Calculated properties

Q: What does r2SCAN meta-GGA give for tetragonal HfTaFe2 (P4/mmm) (remark: metallic, and in good metals electrons carry most of the heat)?
A: The B/G is 2.39, the longitudinal sound velocity is 4.68 km/s, the S-wave velocity V_S is 2.43 km/s, the average speed of sound is 2.72 km/s, the Debye temperature T_D is 329 K and the minimum lattice thermal conductivity is 0.88 W/m·K.

Task: estimate the r2SCAN+U shifted to the HSE06 gap result for CeMoO4Cl (P21/c).
Answer: calculated absorption onset energy minus bandgap 0.08 eV, lowest photon energy with direct absorption coefficient α_dir ≥ 10 μm⁻¹ 5.40 eV, direct-transition absorption coefficient α(589 nm) 0.00 per μm and ideal solar cell efficiency for a 0.5 μm thick absorber with direct absorption only 6.6 %

Q: What does r2SCAN meta-GGA give for cubic ZnTe?
A: The κ_L along a at 300 K (BTE, r2SCAN) is 18.97 W/m·K, the lattice thermal cond. κ_latt ∥ b (T = 300 K, r2SCAN, Boltzmann eq.) is 18.97 W/m·K, the κ_ph ∥ c (300 K, BTE, r2SCAN) is 18.97 W/m·K, the phonon MFP at 50% of cumulative κ_L at 300 K from the Boltzmann transport equation with r2SCAN is 459.8 nm, the isotope-pure κ_ph at T = 300 K, averaged over directions (BTE, r2SCAN) is 19.78 W/m·K and the r2SCAN four-phonon scattering fraction for heat-carrying modes at 300 K is 23.3 %.
Measurements on it find a thermal conductivity of 0.18 W/(cm K) (cubic, 300 K) and a thermal conductivity of 18 W/(m K) (300 K).

Q: What does rVV10 give for a sheet of Pd2Se3 (Cmcm) (3 layers)?
A: The surface electron affinity is 4.76 eV.